kesterite Ag2ZnSiS4
functional: r2SCAN
lowest optical phonon at the zone centre (negative if imaginary): 32.14 cm⁻¹

USb2 (P4/nmm, No. 129), +1.5% uniaxial strain along [100]
functional: r2SCAN
theoretical band gap: 0.0 eV
experimental value: unstrained USb2 (P4/nmm): band gap = 0 eV (a metal, no gap)

Ni3V2O8 (Cmce)
functional: HSE06+D3
remark: D3 may have made this false
spin moment of Ni: 1.70 μB
experimental value: ordered moment = 2.28 μB (single crystal, for Ni, 0.1 K, single-crystal neutron diffraction)

amorphous Ge31Si22Te30Se17
functional: r²SCAN+rVV10
remark: a learned potential made the glass; its conductivities tend to be high
Cahill-Pohl minimum thermal conductivity at 300 K: 0.35 W/(m K)
Cahill-Pohl minimum thermal conductivity at high temperature: 0.35 W/(m K)
longitudinal speed of sound: 2.86 km/s
transverse speed of sound: 1.61 km/s